Simulation summary

Crystal, Space group, System, Functional, Remark, Electron effective mass [electron masses], experiment
Li4OBr2, I4/mmm, -, PBEsol, -, 0.42, -
C8H6Se2, "P21/c, no. 14", at 3 GPa, r²SCAN+D3(BJ), doubtful: two programs disagree under rVV10, 1.66, -
AuV2O6 (gold vanadium oxide), "Ibam, no. 72", -, r²SCAN+U, -, 5.80, -
pyrochlore manganese pyroantimonate, -, -, r²SCAN+U, -, 0.32, -
C6H9N7O3, "P-1, no. 2", -, r²SCAN+rVV10, -, 11.00, -
HgAlGaSe2, C2/m, -, AM05, doubtful, 0.28, -
Li2CeO3 (lithium cerium oxide), "Cmmm, no. 65", -, r²SCAN, -, 30.00, -
MgInGaO4 (magnesium indium gallium oxide), "Imma, no. 74", -, r²SCAN, -, 0.27, -
gallium vanadate, "I-4, no. 82", -, PBEsol, -, 2.34, -
RbNaCdSnCl6, "R3, no. 146", -, vdW-DF3-opt2, -, 0.55, -
CrGaB2O6, "R-3, no. 148", "+2.25% uniaxial strain along [0001], other dimensions held", PBEsol, doubtful, 4.32, -
C8H7NO4S, "P-1, no. 2", -, r²SCAN+rVV10, -, 5.60, -
tin(II) bromide, "Pnma, no. 62", -3% uniaxial strain along [001], LDA, -, 0.44, -
NaPuSiS4, "P-1, no. 2", -, r²SCAN, -, 10.00, -
cubic SrTiO3, Pm-3m, -, OFR2, -, 0.57, "electron mass = 1.5 mₑ (a cyclotron mass, at a low temperature, by quantum oscillations, on electron-doped single crystals)"
C13H12N2O, "P-1, no. 2", -, r²SCAN+rVV10, -, 4.60, -